Within DFT-r2SCAN, orthorhombic Al1 Co2 Y2 [Immm, #71] (no spin) is found to have an average volume per atom of 18.3 Å3/atom.
Within DFT-r2SCAN, rhombohedral F6 Hf1 Hg2 [R-3, #148] (no spin) is found to have a ρ_calc of 7.56 g/cm3 and a cohesive energy E_c of 4.15 eV/atom.
PtSnO2 [R-3m] was studied in DFT-PBEsol, where its lowest optical-branch frequency at the BZ center (negative for an imaginary mode) equals 87.91 1/cm.
As measured, unstrained BAs (zincblende, F-43m) has a band gap of 1.82 eV. cubic BAs (+1.2% biaxial strain in the (111) plane) was studied in WC, where its theoretical energy band gap equals 1.03 eV.
Within r2SCAN+rVV10, tetragonal Po5 Rb2 Sn1 [I4/mcm, #140] is found to have a net spin moment of 0.00 Bohr magnetons per atom.
As measured, Al2 Ti1 (Cmmm) has a volume of 16.09 Å³/atom (diffraction). Within EAM (force field), orthorhombic Al2 Ti1 [Cmcm, #63] (remark: doubtful: it relaxed to a cell whose proportions differ from the given one's by over 8%) is found to have an average volume per atom of 17.2 Å3/atom.
hexagonal O3 Os1 Rb1 [P-6m2, #187] was studied in DFT-r2SCAN, where its maximum local magnetic moment equals 0.77 μB, its spontaneous magnetization equals 0.00 T and its energy gain of the FM state over the most stable alternative spin configuration equals -96 meV per magnetic atom.
cubic Rb3 W1 [Fm-3m, #225] was studied in PW91 (remark: doubtful: the cell and its end members may not have kept one structure), where its mixing energy relative to Rb and W in the Im-3m structure equals 1892 meV/atom.